DFT results

formula	symmetry	functional	zero-point lattice expansion ΔV/V [% of volume]	equilibrium volume at 300 K [Å3/atom]	ρ(300 K) [g/cc]	bulk modulus K_0 in the static approximation [GPa]	bulk modulus K at T = 0 K [GPa]	bulk modulus K at T = 300 K [GPa]	experimental value
Zr2Si	I4/mcm	r2SCAN	0.37	19.55	5.96	131	129	128	volume = 19.39 Å³/atom (diffraction), density = 5.99 g/cm³
Co3N	P6322, hexagonal	r2SCAN	0.66	9.79	8.09	200	193	187	Co3N (hexagonal close-packed): density = 7.92 g/cm³
Ti8ON7	Fm-3m, cubic	r2SCAN	0.72	9.63	5.35	282	275	272	-